Calculated properties

Pm-3m Ti3AlN(110) on P42/nmc HfO2(100), fit 2; r2SCAN+rVV10; shortest distance across the interface: 1.97 angstrom; potential step due to the interface dipole: 0.911 eV
YBS3O12 [C2/c], F on O's site, site 8f at 0.02 0.11 0.12; DFT-HSE06; E(+/-) - E_VBM: 3.43 eV; E_CBM - E(+/-): 4.14 eV
AlPdMgBa [#160]; DFT-r2SCAN; cell volume per atom: 27.3 Å^3/atom
Al₂Ag₂TeSe₃ [#5], point defect Hᵢ, at the defect's most favorable μ limit; r2SCAN+rVV10 with HSE06 band edges; formation energy for E_F in the middle of the band gap: 1.82 eV
Ba2HgO2Br2 [C2/m]; r2SCAN+rVV10 shifted to the HSE06 gap; direct absorption onset at α = 1 μm⁻¹: 5.22 eV; calculated absorption onset relative to the band gap: 0.24 eV; direct absorption onset at α = 10 μm⁻¹: 5.59 eV; absorption coefficient at 589 nm from direct transitions: 0.00 per μm; photovoltaic efficiency limit of a 0.5 μm film from direct optical transitions: 0.0 %
BiYSe₃ [#160], T = 300 K; r2SCAN+rVV10; median phonon group velocity (heat-carrying modes, κ_max direction): 1.3 km s⁻¹; median relaxation time of heat-carrying phonons along the highest-κ direction: 16 ps
TaTe₄ [#124]; r2SCAN+rVV10; compression modulus: 43 GPa
Cs₂SeBr₄Cl₂ [#139]; r2SCAN+rVV10; m_e* (∥ ab): 0.40 m₀; electron effective mass along c: 0.80 m₀
Nb₄Li₄SO₇ [#8]; DFT-PBEsol; cell volume per atom: 10.3 Å^3/atom
AuCu₄Sr₂Sb₃ [#115]; DFT-r2SCAN; Sb 5p orbital occupancy per atom: 4.3; mean energy of the filled antimony 5p states measured from the Fermi level: -3.17 eV
MoTiLi₄O₆ [#5]; r2SCAN+U; separation of the two highest valence bands in the VBM spin channel: 0.04 eV
CoSrP₂O₇ [#14], T = 300 K; r2SCAN+U; κ_ph: 2.5 W/m-K; monoisotopic lattice thermal conductivity: 2.5 W/m-K; lattice thermal conductivity including grain-boundary scattering (100 nm grains): 1.9 W/m-K; thermal diffusivity due to phonons: 1.1 mm²/s; C_V: 2.18 MJ/(m³ K); anharmonic phonon line width in % of frequency (heat-capacity-weighted average): 2.1
hexagonal CdS; PET-OMat (a learned potential that was trained on PBE), at its own relaxed structure and not DFT's; formation enthalpy: -0.64 eV atom⁻¹ [experiment: formation enthalpy = -161.9 kJ/mol (hexagonal)]
Ru₁₂Hf₂P₇ [#174]; DFT-r2SCAN; crystallographic density D_x: 10.28 g/cm^3; E_compound − E_competing phases: -95 meV per atom; cohesion energy: 6.09 eV atom⁻¹; total density of states (TDOS) at E_F: 0.13 per eV per atom
AgCNS [Pnnm]; DFT-HSE06; cell volume per atom: 22.1 Å^3/atom [experiment: volume = 20.16 Å³/atom (diffraction)]
GaZnY₂ [#225]; DFT-r2SCAN; imaginary part of the dielectric constant due to interband transitions at 0.5 eV: 7.6; imaginary part of the dielectric constant due to interband transitions at 0.75 eV: 16; imaginary part of the dielectric constant due to interband transitions at 1 eV: 12; imaginary part of the dielectric constant due to interband transitions at 1.25 eV: 25; imaginary part of the dielectric constant due to interband transitions at 1.5 eV: 32; imaginary part of the dielectric constant due to interband transitions at 2 eV: 25